BiWO3 (Pm-3m, no. 221); PBEsol, from the Fermi surface; mean plasma frequency: 5.55 eV
Ca2Au2SiAs (P-6m2); r2SCAN+rVV10, from the Fermi surface; mean plasma frequency: 4.08 eV
KCu4As2 (R-3m, no. 166); PBEsol, from the Fermi surface; mean plasma frequency: 4.06 eV
Rh3Ga2Pb (P6/mmm); r2SCAN+rVV10, from the Fermi surface; mean plasma frequency: 3.91 eV
TaIr2B2 (Cc, no. 9); r2SCAN, from the Fermi surface; mean plasma frequency: 2.58 eV
Hg3Tl7 (P63mc, no. 186); r2SCAN, from the Fermi surface; mean plasma frequency: 3.35 eV
In13N3 (R3m); r2SCAN+rVV10, from the Fermi surface; mean plasma frequency: 5.54 eV
Li2LaGeN2 (P21/m); r2SCAN+rVV10, from the Fermi surface; mean plasma frequency: 2.86 eV
Nb4VTe4 (I4/m, no. 87); r2SCAN, from the Fermi surface; mean plasma frequency: 1.34 eV
ScMoC2 (P63/mmc); r2SCAN, from the Fermi surface; mean plasma frequency: 4.34 eV
TlMnSe2 (I-4m2, no. 119); r2SCAN, from the Fermi surface; mean plasma frequency: 2.76 eV
NaHgZn4 (P-6m2, no. 187); r2SCAN, from the Fermi surface; mean plasma frequency: 6.21 eV
LaCu5PO (I4/mmm, no. 139); r2SCAN+rVV10, from the Fermi surface; mean plasma frequency: 4.02 eV
γ′-Fe4N (Pm-3m); r2SCAN, from the Fermi surface; mean plasma frequency: 3.20 eV
Pd2B (Pnnm, no. 58); r2SCAN+rVV10, from the Fermi surface; mean plasma frequency: 5.88 eV
LaNb6S8 (P-3, no. 147); r2SCAN+rVV10, from the Fermi surface; mean plasma frequency: 2.63 eV
Ba3Ga2Al3 (P63/mmc, no. 194); r2SCAN+rVV10, from the Fermi surface; mean plasma frequency: 2.62 eV
CoNi4Ga6 (P4/mmm, no. 123); r2SCAN, from the Fermi surface; mean plasma frequency: 5.43 eV
Ni3B (trinickel boride) (Pnma, no. 62); r2SCAN, from the Fermi surface; mean plasma frequency: 3.49 eV
Nd2SbTe3 (Pccm); r2SCAN+rVV10, from the Fermi surface; mean plasma frequency: 4.59 eV
Rh3ZnAl2 (P-3m1); r2SCAN, from the Fermi surface; mean plasma frequency: 5.00 eV
half-Heusler TiFeSb; PBE, from the Fermi surface; mean plasma frequency: 2.76 eV
La5Sn3 (I4/mcm); r2SCAN, from the Fermi surface; mean plasma frequency: 1.86 eV
ThMn2Al5 (Immm, no. 71); r2SCAN, from the Fermi surface; mean plasma frequency: 3.92 eV
cubic cobalt monogermanide; r2SCAN, from the Fermi surface; mean plasma frequency: 0.95 eV
monoclinic tantalum ditelluride (C2/m, no. 12); r2SCAN+rVV10, from the Fermi surface; mean plasma frequency: 2.29 eV [measured: plasma energy 2.83 eV (in the basal plane, 300 K, ab-plane reflectance)]
Li2IrGa (F-43m, no. 216); r2SCAN, from the Fermi surface; mean plasma frequency: 6.74 eV
NdOs2Ir2B4 (P-4); r2SCAN+rVV10, from the Fermi surface; mean plasma frequency: 2.40 eV
Mn2Fe2N (P4/mmm, no. 123); r2SCAN, from the Fermi surface; mean plasma frequency: 3.76 eV
Ba3Ge2N2 (P21/m, no. 11); r2SCAN+rVV10, from the Fermi surface; mean plasma frequency: 1.97 eV
monoclinic titanium monoxide; r2SCAN, from the Fermi surface; mean plasma frequency: 0.86 eV
La2H5 (P63/mmc, no. 194); r2SCAN+rVV10, from the Fermi surface; mean plasma frequency: 2.37 eV